- Co8N (space group Fm-3m), +3% shear strain between [001] and [110]: PBEsol+DMFT electronic specific heat coefficient Cel/T 152.73 mJ/(mol K²)
- CeRhSi2 (space group Cmcm, no. 63): DFT (r2SCAN) energy above the ground-state hull 14 meV/atom, E_coh 5.66 eV per atom, Fermi-level density of states 0.91 per eV per atom, band value of the electronic specific heat coefficient 8.56 mJ/(mol K²), crystallographic density Dx 6.71 g/cm3; vs observed: Sommerfeld coefficient = 86 mJ/(mol K²) (below about 12 K, from the heat capacity, on a polycrystal)
- melt-quenched amorphous Ag5Ge9Te66S20 (at.%): r²SCAN+rVV10 (remark: a learned potential made the glass) vibrational entropy at 300 K 5.52 k_B per atom, zero-point energy per atom 22.7 meV/atom
- ScMgPdSn (space group F-43m, no. 216): DFT (r2SCAN) energy above the ground-state hull 95 meV/atom, E_coh 3.89 eV per atom, Fermi-level density of states 0.35 per eV per atom, band value of the electronic specific heat coefficient 3.32 mJ/(mol K²), crystallographic density Dx 6.32 g/cm3, energy of formation including the spin-orbit interaction -0.611 eV per atom
- CoNi9Zn2 (space group P4/mmm, no. 123): DFT (r2SCAN) energy above the ground-state hull 11 meV/atom, E_coh 4.21 eV per atom, Fermi-level density of states 0.62 per eV per atom, band value of the electronic specific heat coefficient 17.6 mJ/(mol K²), crystallographic density Dx 9.13 g/cm3
- CrO3 (space group P21/c): r²SCAN+rVV10 entropy of lattice vibrations at 50 K 13.6 J/(mol K), entropy of lattice vibrations at 100 K 32.0 J/(mol K), entropy of lattice vibrations at 200 K 64.0 J/(mol K), entropy of lattice vibrations at 298 K 89.2 J/(mol K), entropy of lattice vibrations at 600 K 144.4 J/(mol K), entropy of lattice vibrations at 1000 K 191.2 J/(mol K); vs observed: CrO3 (Ama2): standard entropy = 72 J/(mol K) (298 K)
- amorphous Ge24Sb19Se44S13: r²SCAN+rVV10 (remark: a learned potential made the glass) vibrational entropy at 300 K 4.83 k_B per atom, zero-point energy per atom 27.6 meV/atom
- alpha-PdBi2 (space group C2/m): DFT (r2SCAN) superconducting gap Δ 0.15 meV, relative variation of the superconducting energy gap Δ 45 %, London penetration depth λL 52 nm, superconducting coherence length 690 nm, Sommerfeld constant γ including the electron-phonon factor (1 + λ) 4.1 mJ/(K² mol of formula units), N_↑(EF) + N_↓(EF) 0.37 per eV per atom; vs observed: Sommerfeld coefficient = 3.6 mJ/(mol K²) (from the heat capacity, on a single crystal)
- NiAl4Si (space group P4/mmm, no. 123), at the lattice parameters of PtAl4Si: PBEsol+DMFT electronic specific heat coefficient Cel/T 4.962 mJ/(mol K²)
- BaCuV2O7 (space group Pnma, no. 62): DFT (r2SCAN) heat capacity Cv at 50 K 43 J/(mol K), heat capacity Cv at 100 K 102 J/(mol K), heat capacity Cv at 200 K 170 J/(mol K), heat capacity Cv at 298 K 206 J/(mol K), heat capacity Cv at 600 K 250 J/(mol K), heat capacity Cv at 1000 K 265 J/(mol K)
- TaMn2Co3 (space group Cmmm, no. 65): DFT (r2SCAN) energy above the ground-state hull 8 meV/atom, E_coh 5.01 eV per atom, Fermi-level density of states 0.32 per eV per atom, band value of the electronic specific heat coefficient 4.50 mJ/(mol K²), crystallographic density Dx 10.17 g/cm3, energy of formation including the spin-orbit interaction -0.249 eV per atom
- Ca2MnRhO6 (space group C2/m): r²SCAN+U energy above the ground-state hull 61 meV/atom, Fermi-level density of states 0.37 per eV per atom, band value of the electronic specific heat coefficient 8.8 mJ/(mol K²), crystallographic density Dx 5.10 g/cm3
- ZrTiCr2Mn2 (space group Imm2, no. 44), double counting: fixed, bands: pbesol, kelvin: 600: PBEsol+DMFT at 600 K with a fixed double counting minimum of the magnetic-ion character at the VBM and at the CBM (DMFT, 0 if gapless or if the gap is set by a wide band) 0.00 %, electronic heat capacity coefficient by DMFT 28.2 mJ/(mol K²)
- VCo2Ni (space group R-3m): PBEsol+DMFT electronic specific heat coefficient Cel/T 14.692 mJ/(mol K²)
- Co2AlSi (space group P4/mmm, no. 123): DFT (r2SCAN) energy above the ground-state hull 9 meV/atom, E_coh 4.94 eV per atom, Fermi-level density of states 0.24 per eV per atom, band value of the electronic specific heat coefficient 2.28 mJ/(mol K²), crystallographic density Dx 6.64 g/cm3
- FeIr3Ga4 (space group Im-3m): PBEsol+DMFT electronic specific heat coefficient Cel/T 5.608 mJ/(mol K²)